Simulation summary

- HoCuGe [P63mc]: r2SCAN meta-GGA shear modulus μ 60 GPa, E 149 GPa
- zincblende gallium antimonide [#216], neutral Ar_i defect, 32-site supercell, μ_Sb at the Sb-rich limit: r2SCAN meta-GGA defect formation energy 3.31 eV
- intermetallic Ba3Mg2Au4In2 [#164]: r2SCAN meta-GGA interband imaginary permittivity ε″ at 0.5 eV 57, interband imaginary permittivity ε″ at 0.75 eV 36, interband imaginary permittivity ε″ at 1 eV 29, interband imaginary permittivity ε″ at 1.25 eV 23, interband imaginary permittivity ε″ at 1.5 eV 19, interband imaginary permittivity ε″ at 2 eV 14
- monoclinic FePO4·2H2O: r2SCAN+U compression modulus 67 GPa
- titanium nitride (Ti4N3) [#139]: HSE06 hybrid DFT calculated Eg 0.00 eV
- zincblende indium(III) antimonide [#216]: PBE+D3 heat of formation -0.04 eV atom⁻¹ [measured: formation enthalpy = -30.5 kJ/mol (cubic, 298 K)]
- I4/mmm WSi2(001) on Pca21 HfO2(100): r2SCAN+rVV10 (remark: this method failed a lab check: work of separation) ideal work of separation (W_sep) 1.83 J/m^2
- intermetallic Mg8Ag6Zn [#148]: r2SCAN meta-GGA interband imaginary permittivity ε″ at 3 eV 7.6, interband imaginary permittivity ε″ at 5 eV 2.5
- GaS/In2Se3-oct bilayer: r2SCAN+rVV10 with HSE06 band edges conduction-band edge of GaS above that of In2Se3-oct 1.80 eV
- zirconium tin telluride (ZrSnTe) [#139]: r2SCAN meta-GGA Vzz at the Zr nucleus -3.43 ×10²¹ V/m², electric field gradient asymmetry η at the zirconium nucleus 0.00, magnitude of the Zr quadrupole coupling constant 14.6 MHz, position of the highest-frequency peak in the zirconium NQR spectrum 4.38 MHz, Vzz at the Sn nucleus -18.2 ×10²¹ V/m², electric field gradient asymmetry η at the tin nucleus 0.41
- δ-aluminum oxide hydroxide [#31]: HSE06+D3 calculated Eg 8.16 eV
- barium erbium chloride (Ba2ErCl7) [#14]: r2SCAN+rVV10 average volume per atom 27.3 Å³/atom [measured: volume = 27.70 Å³/atom (300 K, diffraction)]